Computed values

r2SCAN meta-GGA run on intermetallic Zr₂Ag [#139] finished: modulus of elasticity in shear = 42 GPa, E = 112 GPa
r2SCAN meta-GGA run on tantalum molybdenum sulfide (TaMo₃S₆) [#6] finished: calculated density = 6.42 g/cm^3, energy relative to competing phases = 49 meV per atom, cohesive energy per atom = 5.18 eV per atom, total density of states (TDOS) at EF = 0.17 per eV per atom
GGA-PBE run on GeHfN₂O [#8] finished: average bond length from Hf to its 4 closest atoms = 2.074 Å
rev-vdW-DF2 run on TaMoSSe₃ [#156], V_Se[0] (site 1 of 3), 24-atom supercell, elemental reference states (remark: doubtful: it includes the strain energy of another functional's geometry) finished: E_form = 3.01 eV
HSE06 hybrid DFT run on Pd₃P₂S₈ [#164] finished: computed minimum direct band gap = 2.80 eV
r2SCAN meta-GGA run on EuGd2TlN [P4/mmm] finished: largest site-resolved magnetic moment = 7.03 μB, μ_0M_s = 0.00 T, magnitude of the spin polarisation P at the Fermi energy = 0.0 %, energy change from FM to the most stable non-FM ordering = -5.5 meV per magnetic atom
PET-OMat-S (machine-learned potential) run on palladium copper antimonide (Pd₂CuSb) [#156] finished: G_VRH = 23.02 GPa, Young's modulus (Voigt–Reuss–Hill average) = 64.10 GPa, c11 = 104.4 GPa, c12 = 84.81 GPa, c13 = 95.98 GPa, c33 = 176.3 GPa
GGA-PBE run on Mn₂SbO₆ [#136] finished: largest site-resolved magnetic moment = 2.71 μB, μ_0M_s = 0.00 T, magnitude of the spin polarisation P at the Fermi energy = 0.0 %, energy change from FM to the most stable non-FM ordering = -7 meV per magnetic atom
r2SCAN meta-GGA run on intermetallic Tc₃Ir [#194] finished: calculated density = 14.26 g/cm^3, cohesive energy per atom = 6.72 eV per atom, total density of states (TDOS) at EF = 0.94 per eV per atom
GGA-PBEsol run on copper cobalt rhodium oxide (Cu₂CoRhO₄) [#12] finished: ΔEf = -0.78 eV per atom
r²SCAN+rVV10 run on KFeO2 [I-42d] finished: ΔEf = -1.83 eV per atom; vs measured: KFeO2 (Pbca): formation enthalpy = -691 kJ/mol (298 K, thermochemical tables)
vdW-DF3-opt2 run on tantalum molybdenum selenide (Ta₃Mo₂Se₂) [#139] finished: cell volume per atom = 18.2 Å³/atom
r²SCAN+rVV10 run on Ca2Tl9N [P-3m1] finished: magnetization M = 0.00 μ_B/atom
anisotropic Eliashberg theory in PBEsol run on intermetallic LiTiNb₂In₂ [#99] finished: anisotropic Eliashberg Tc = 3.1 K
r²SCANh run on lithium lutetium titanium oxide (LiLu₅Ti₂O₁₂) [#2] finished: calculated density = 8.53 g/cm^3, energy relative to competing phases = 41 meV per atom
r2SCAN meta-GGA run on potassium silver niobium oxide (K₂AgNbO₄) [#38] finished: hydrostatic piezoelectric coefficient dh = 31.1 pC/N, algebraically smallest principal piezoelectric strain constant under a polar-axis field = -3.8 pC/N, largest shear piezoelectric strain constant = 326.4 pC/N, maximum thickness-shear electromechanical coupling coefficient k² = 80.0 %
GGA-PBEsol run on CdSi2 [P-3m1] finished: density of states within about 0.2 eV of the Fermi energy = 0.251 states/eV per atom, Fermi-surface average of vF = 10.63 10⁵ m/s, orientationally averaged unscreened plasma frequency = 6.701 eV, intraband plasma frequency ωp (E ∥ ab) = 6.667 eV, bare c-axis plasma frequency ωp,c = 6.769 eV, product of resistivity and electron mean free path, averaged over directions = 13.45 10⁻¹⁶ Ω m²
r2SCAN meta-GGA run on lithium calcium copper fluoride (LiCaCuF₆) [#148] finished: largest site-resolved magnetic moment = 1.21 μB, μ_0M_s = 0.00 T, energy change from FM to the most stable non-FM ordering = -3 meV per magnetic atom
r²SCAN+rVV10 run on RbNbO3 [P4bm] finished: calculated density = 5.57 g/cm^3, cohesive energy per atom = 5.99 eV per atom
r2SCAN meta-GGA run on barium magnesium fluoride (BaMgF₄) [#36] finished: hydrostatic piezoelectric coefficient dh = 6.4 pC/N, algebraically smallest principal piezoelectric strain constant under a polar-axis field = -4.7 pC/N, largest shear piezoelectric strain constant = 22.0 pC/N
r2SCAN meta-GGA run on La₂ThO₄Te [#123] finished: magnetization M = 0.00 μ_B/atom
r²SCAN's bands with HSE06's correction to the gap (with spin-orbit coupling) run on Pt₂SeS [#115], temperature: 300, doping: 20 finished: computed band gap with SOC (negative for band overlap) = 1.29 eV
r²SCAN, for the best-conducting or the mean polarisation run on Li2Pd2Sn [R3m] finished: lowest plasmon energy for the most conductive or the average polarisation = 11.81 eV
vdW-DF-C09 run on KCdCl3 [Pm-3m] finished: computed lowest direct bandgap = 2.398 eV